When hole-type charge carriers in Pt5InP (P4/mmm) is calculated with r²SCAN+SOC (remark: The undoped crystal's own electrons and holes change the coefficient by 10 μV/K or more up to 10²⁰ per cm³ at 300 K, up to 10²¹ at 600 K and up to 10²¹ at 900 K, and the second set's often at heavier doping and lower temperature too. Those values, of which some even have their sign reversed, hang on the overlap, and on giving electrons and holes the same relaxation time. r2SCAN can close a real gap. HSE06 gives these bands no gap), the thermopower at 600 K for a doping level of 1e+18 cm⁻³ is -3 μV K⁻¹, the thermopower at 600 K for a doping level of 1e+19 cm⁻³ is -3 μV K⁻¹, the thermopower at 600 K for a doping level of 1e+20 cm⁻³ is -2 μV K⁻¹ and the thermopower at 600 K for a doping level of 1e+21 cm⁻³ is 3 μV K⁻¹.
When NbMo (Pm-3m) is calculated with LDA, the N(E) within ~0.2 eV of EF is 0.570 states/eV per atom and the average vF is 8.728 10⁵ m/s.
When AgBiMo2O8 (I-4) is calculated with r²SCAN, the Mo–O nearest-neighbor distance is 1.78 Å, the Bi–O nearest-neighbor distance is 2.45 Å and the Ag–O nearest-neighbor distance is 2.51 Å.
When n-type conduction in ScTaO4 (C2/c) is calculated with r²SCAN+SOC, the thermopower at room temperature for a doping level of 1e+18 cm⁻³ is -613 μV K⁻¹, the thermopower at room temperature for a doping level of 1e+19 cm⁻³ is -415 μV K⁻¹, the thermopower at room temperature for a doping level of 1e+20 cm⁻³ is -224 μV K⁻¹ and the thermopower at room temperature for a doping level of 1e+21 cm⁻³ is -93 μV K⁻¹.
We ran r²SCAN with HSE06 band edges on nitrogen incorporated on the sulfur sublattice (NS) in TbHo3S6 (P21/m) (site 2e at 0.4 0.25 0.56) (remark: further charges may be stable) and found that its number of unpaired electrons in the 0 charge state is 1 and its number of unpaired electrons in the -1 charge state is 0.00.
We ran r²SCAN with HSE06 band edges on Ti on Al's site in sillimanite (Al2SiO5) (Pnma) (site 4c at 0.15 0.25 0.36) and found that its number of unpaired electrons in the +1 charge state is 0.00, its number of unpaired electrons in the 0 charge state is 1, its number of unpaired electrons in the -1 charge state is 0.00 and its number of unpaired electrons in the -2 charge state is 1.
We ran G₀W₀@r²SCAN on Ga3AlSb4 (P-43m) and found that its hole complexity factor (G0W0) is 2.0, its hole mass mh at the G_0W_0 level (min. over directions) is 0.31 m0, its maximum directional hole effective mass (G₀W₀) is 0.31 m0, its assured G₀W₀ valence-band complexity factor is 2.0 and its assured valence-band density of states effective mass in the G0W0 approximation is 0.50 m0.
We ran GFN1-xTB (tight binding) on CSi7 (Amm2) and found that its volume per atom is 19.1 Å3/atom.
When NdCoSi (P4/nmm) is calculated with r²SCAN, the E_form is -0.65 eV/atom.
When YNbO4 (P2/c) (at 300 K) is calculated with r²SCAN, the a-axis κph within one 100 nm crystallite is 5.0 W/(m K), the intragranular κ_lat along the b axis (grain size 100 nm) is 4.2 W/(m K) and the phonon thermal conductivity in the c direction inside one 100 nm grain is 5.5 W/(m K).
We ran r²SCAN+rVV10 on La6SbAs3S2 (C2/m) and found that its La 5d electron count per atom (filled states) is 2.0, its La 4f electron count per atom (filled states) is 0.2, its occupied La 4f band center relative to the Fermi level is -2.19 eV, its Sb 5s electron count per atom (filled states) is 1.4, its occupied Sb 5s band center relative to the Fermi level is -9.02 eV and its Sb 5p electron count per atom (filled states) is 3.6.
In the lab, SnNb2O6 (C2/c) shows an optical gap of 2.33 eV (roughly, with about 2.45 eV in most powders from a flux, at an unstated temperature, by diffuse reflectance). We ran HSE06 on SnNb2O6 (R3m) and found that its computed energy gap is 3.15 eV.
When K2CoV2O7 (P-421m) is calculated with r²SCAN+U, the volume per atom is 16.6 Å3/atom.
When Y2CuIn (P4/mmm) is calculated with r²SCAN, the unscreened plasma frequency is 3.97 eV, the RMS Fermi velocity is 4.86 ×10⁵ m/s, the ρ·λ is 15.7 ×10⁻¹⁶ Ω m², the minimum plasma frequency is 3.77 eV, the ωp,max is 4.07 eV and the electrical resistivity times electron mean free path (ρ·λ) for transport along the best axis is 15.0 ×10⁻¹⁶ Ω m².
When Sr7Mg16RhP16 (Cm) is calculated with PBEsol, the volume per atom is 22.5 Å3/atom.
When Pt2P2S3 (C2/c) is calculated with r²SCAN, the total magnetic moment per atom is 0.00 μB/atom.
We ran PBEsol on Zn6SeTe5 (P3m1) and found that its min. optical phonon freq. at Γ (imag. as negative) is 26.22 cm⁻¹.
When Zn3Ga2Se6 (R3) is calculated with r²SCAN, the average on-site force constant of Zn is 100 N/m, the average on-site force constant of Ga is 152 N/m and the average on-site force constant of Se is 134 N/m.
We ran r²SCAN on NiP4 (P21/c) and found that its E_form is -0.22 eV/atom.
We ran r²SCAN on La3Pt4P4 (Immm) and found that its density is 10.1 g/cc.
When La3Ru2Pd (P4/mmm) is calculated with r²SCAN, the real part of the dielectric function at 633 nm is 1.3 and the Im(ε) at 633 nm is 22.
When Ag12Au6Al (R-3) is calculated with r²SCAN, the density of states at the Fermi energy is 0.31 per eV per atom.
We ran r²SCAN+rVV10 on SrLa2Se4 (I-42d) (at 600 K) and found that its lattice component of thermal conductivity (κl) is 0.99 W/(m K), its phonon thermal conductivity of the isotopically pure crystal is 1.0 W/(m K), its κL at 100 nm grain size is 0.90 W/(m K), its lattice heat diffusivity is 0.65 mm²/s, its CV/V is 1.52 MJ/(m³ K) and its anharmonic linewidth/frequency (heat-capacity-weighted, %) is 3.0.
We ran PET-OMAD-S (machine-learned potential) on Ga2Al5P7 (R3m) and found that its volume per atom is 20.4 Å3/atom.